DFT results

Ba3O8ScTi2 in P-3m1 was studied in r2SCAN+U, where its ⟨V_Bader⟩(Ba) equals 23.8 Å3, its ⟨V_Bader⟩(Sc) equals 8.7 Å3, its ⟨V_Bader⟩(Ti) equals 8.5 Å3 and its ⟨V_Bader⟩(O) equals 15.7 Å3.

Tl2CaHgF6 in P-1 was studied in r2SCAN shifted to the HSE06 gap, where its photon energy at which the direct absorption coefficient reaches 1 μm⁻¹ equals 4.58 eV, its computed absorption onset relative to the band gap equals 0.23 eV, its photon energy at which the direct absorption coefficient reaches 10 μm⁻¹ equals 4.66 eV, its α_dir(589 nm) equals 0.00 per μm and its ideal solar cell efficiency η (thickness L = 0.5 μm, direct absorption) equals 0.0 %.

Within r2SCAN, Ca2Ge3Ir4Si in P-4m2 is found to have an atomic volume of 17.7 Å3/atom.

Y2Rh4Zn2B in I4/mmm was studied in r2SCAN, where its ⟨V_Bader⟩(Y) equals 13.3 Å3, its ⟨V_Bader⟩(Rh) equals 19.4 Å3, its ⟨V_Bader⟩(Zn) equals 13.5 Å3 and its ⟨V_Bader⟩(B) equals 8.1 Å3.

B2MgRh5Zr2 in P4/mbm was studied in r2SCAN, where its EFG V_zz (Mg) equals 0.34 ×10²¹ V/m², its (V_xx − V_yy)/V_zz at the Mg site equals 0.00, its unsigned quadrupole coupling constant (QCC) of Mg equals 1.63 MHz, its highest zero-field quadrupole resonance frequency of the Mg nuclei equals 0.488 MHz, its EFG V_zz (Zr) equals -3.27 ×10²¹ V/m² and its (V_xx − V_yy)/V_zz at the Zr site equals 0.76.

F3K2Tl in C2/m was studied in r2SCAN, where its EFG V_zz (Tl) equals -0.38 ×10²¹ V/m² and its (V_xx − V_yy)/V_zz at the Tl site equals 0.40.

Within PET-MAD-S 1.6 (machine-learned potential), Cd2GeSiSr2 in P4mm (remark: without LO-TO splitting) is found to have a highest optical phonon frequency at Γ of 241 1/cm.

AuInS2 in P6_3/mmc was studied in r2SCAN, where its distance to the convex hull equals 0.0 meV/atom, its cohesive energy per atom equals 3.47 eV per atom, its calculated density equals 6.55 g/cm³ and its energy of formation including the spin-orbit interaction equals -0.521 eV per atom.

Mg at the Sc position (Mg_Sc) in BaSc2Te4 in Pnma (direct coordinates 0.06 0.25 0.39, Wyckoff symbol 4c) was studied in r2SCAN+rVV10 with HSE06 band edges, where its acceptor ionization energy (0/-1) equals 0.02 eV and its (0/-1) level's depth below the conduction band minimum equals 1.02 eV.

Ba2O6SnTa in P4/mmm (pressurized to 8 GPa) was studied in r2SCAN, where its atomic volume equals 13.6 Å3/atom.

CoAlO3 in R-3 (at 600 K) was studied in r2SCAN+U, where its frequency ω at which the normalized cumulative κ_L of 100 nm grains reaches 50% equals 182 1/cm and its frequency ω at which the normalized cumulative κ_L of 100 nm grains reaches 90% equals 386 1/cm.

Within HSE06 + SOC, free holes in orthorhombic antiperovskite OSiSr3 is found to have a maximum power factor per unit relaxation time (PF/τ) at 300 K of 9.1 ×10¹⁰ W/(m K² s), a maximum power factor per unit relaxation time (PF/τ) at 600 K of 23 ×10¹⁰ W/(m K² s) and a maximum power factor per unit relaxation time (PF/τ) at 900 K of 33 ×10¹⁰ W/(m K² s).

1T-S2V (-1.2% axial strain in the [11-20] direction) was studied in HSE06+D3(BJ) (remark: without LO-TO splitting), where its highest optical phonon frequency at Γ equals 446 1/cm. Experiment gives unstrained S2V (P-3m1) a highest zone-centre phonon of 390 cm⁻¹ (powder, 5 K, far-infrared absorption in a CsI pellet).

A (001) film of Sr2TcO4 (about 13 Å thick, with Pb for the outermost Sr) was studied in LDA, where its work function φ equals 2.84 eV.

Within r2SCAN+rVV10, SSbSc2(102) surface in Pnma is found to have a surface formation energy of 1.12 J/m².

InRb3Sb2 in Ibam was studied in r2SCAN+rVV10, where its occupied Sb 5s band center relative to the valence band maximum equals -8.06 eV, its occupation n_5p per Sb atom equals 4.2 and its occupied Sb 5p band center relative to the valence band maximum equals -1.01 eV.

Within LDA, HfZrB4 in P6/mmm (1 + 1 superlattice) is found to have a B_0 of 272 GPa.

Within r2SCAN, Al2Ga2Ni3 in R-3m is found to have a nearest-neighbour Ni–Ga distance of 2.41 Å and a nearest-neighbour Ni–Al distance of 2.42 Å.

Within r2SCAN, IrY2Zn16 in R3m is found to have an interband ε_2 at 3 eV of 15 and an interband ε_2 at 5 eV of 8.1.

Within r2SCAN, Co3Ni2(01-12) surface in R-3m is found to have a work function φ of 4.80 eV.

B2DyNi2 in C2/c was studied in r2SCAN, where its optical absorption per unit volume of a small spherical particle in water between 400 and 700 nm equals 19 μm²/μm³ and its optical absorption per unit volume of a small spherical particle in water between 700 and 1350 nm equals 6.1 μm²/μm³.

Within r2SCAN, Au5PdZn8 in I-4 is found to have a computed band gap including spin-orbit coupling of 0.00 eV.

Cu2Pt3Rh in P4/mmm was studied in r2SCAN, where its EFG V_zz (Rh) equals -3.55 ×10²¹ V/m², its (V_xx − V_yy)/V_zz at the Rh site equals 0.00, its EFG V_zz (Cu) equals -0.28 ×10²¹ V/m², its (V_xx − V_yy)/V_zz at the Cu site equals 0.00, its unsigned quadrupole coupling constant (QCC) of Cu equals 1.51 MHz and its highest zero-field quadrupole resonance frequency of the Cu nuclei equals 0.756 MHz.

Within r2SCAN+rVV10, BaSr2Sb2 in P-3m1 is found to have an EFG V_zz (Ba) of 2.06 ×10²¹ V/m², a (V_xx − V_yy)/V_zz at the Ba site of 0.00, an unsigned quadrupole coupling constant (QCC) of Ba of 11.8 MHz, a highest zero-field quadrupole resonance frequency of the Ba nuclei of 5.88 MHz, an EFG V_zz (Sr) of 2.35 ×10²¹ V/m² and a (V_xx − V_yy)/V_zz at the Sr site of 0.00.

Co3Pd4Ni in Pmm2 (+1% uniaxial strain along [010], other dimensions held) was studied in r2SCAN, where its near-Fermi-level density of states (DOS, window half-width ≈ 0.2 eV) equals 0.876 states/eV per atom, its spin polarization around the Fermi energy equals -71.64 % and its largest local magnetic moment (spin contribution) equals 2.179 Bohr magnetons.

CoErGa in Pnma was studied in r2SCAN+rVV10, where its atomic volume equals 17.2 Å3/atom. In experiments on it, the volume is 17.64 Å³/atom (diffraction).

GaNbPt in F-43m was studied in r2SCAN + SOC (remark: The undoped crystal's own electrons and holes change the coefficient by 10 μV/K or more up to 10¹⁸ per cm³ at 600 K and up to 10¹⁹ at 900 K, and the second set's often at heavier doping and lower temperature too. Those values hang on the gap, and on giving electrons and holes the same relaxation time. HSE06 gives these bands a gap of 0.92 eV), where its S (undoped, τ ∝ 1/DOS, 300 K) equals -289 μV K⁻¹, its S (undoped, τ ∝ 1/DOS, 600 K) equals -316 μV K⁻¹ and its S (undoped, τ ∝ 1/DOS, 900 K) equals -248 μV K⁻¹.

Within r2SCAN, CsO8P2Re in P-3 is found to have a nearest-neighbour P–O distance of 1.48 Å, a nearest-neighbour Re–O distance of 1.95 Å and a nearest-neighbour Cs–O distance of 3.14 Å.

Within r2SCAN+U, Sr10FeRu4O20 in I4/m is found to have a total magnetic moment per atom of 0.40 μB per atom.

Within r2SCAN, BrGaO8S2 in C2/m is found to have an effective mass of electrons in the [101] direction of 0.46 m_0, a m_e*[010] of 1.5 m_0 and a m_e* (3° from [10−1]) of 39 m_0.

Ir7Rh in Fm-3m was studied in GFN1-xTB (tight binding), where its B_0 equals 211 GPa.

Ni3PdV2 in Pmm2 was studied in r2SCAN, where its DOS at the Fermi level equals 0.82 per eV per atom.